DFT results

At the HSE06+D3(BJ) level, an isolated sheet of SbBO3 (space group P-1) (4 layers thick) shows a calculated band gap E_g of 4.21 eV.
According to r2SCAN, Mn3TiS6 (space group R3) has a calculated band gap E_g of 0.00 eV.
According to r2SCAN0, W4Se5Te3 (space group P3m1) (+3% uniaxial strain along [1-100]) has a calculated band gap E_g of 1.46 eV.
According to HISS, Mg2Sc3AlO8 (space group R-3m) has a calculated band gap E_g of 7.05 eV.
According to HSE06, Rb3Ag2NiCl9 (space group P-3m1) has a calculated band gap E_g of 0.00 eV.
According to r2SCAN, Sc2Zr3N6 (space group C2/m) has a calculated band gap E_g of 0.87 eV.
At the HSE06 level, K2CrNpTe4 (space group P2/m) shows a calculated band gap E_g of 0.54 eV.
According to LDA, LaYScGaC (space group Pmmm) (superlattice with a 1 + 1 repeat) has a calculated band gap E_g of 0.00 eV.
At the HSE06 level, Lu2Sc2Si2C (space group I4/mmm) shows a calculated band gap E_g of 0.00 eV.
At the r2SCAN level, Sc5ZrCo4 (space group P4/mmm) shows a calculated band gap E_g of 0.00 eV.
According to vdW-DF2, marcasite-type FeSe2 (space group Pnnm) has a calculated band gap E_g of 0.31 eV. When it is measured, the band gap is 1.0 eV (orthorhombic).
At the HSE06 level, HfBi (space group P213) shows a calculated band gap E_g of 0.00 eV.
According to PBE0, monazite samarium phosphate (remark: 4f levels left out) has a calculated band gap E_g of 8.36 eV.
According to HSE12s, Hf2TlC (space group P63/mmc) (+3% uniaxial strain along [0001]) has a calculated band gap E_g of 0.00 eV.
According to HSE06+D3, rhombohedral bismuth triiodide has a calculated band gap E_g of 3.03 eV. Experiment gives it a band gap of 1.69 eV (optical absorption).
According to HSE06, Cu3ZnAl2 (space group P4/mmm) has a calculated band gap E_g of 0.00 eV.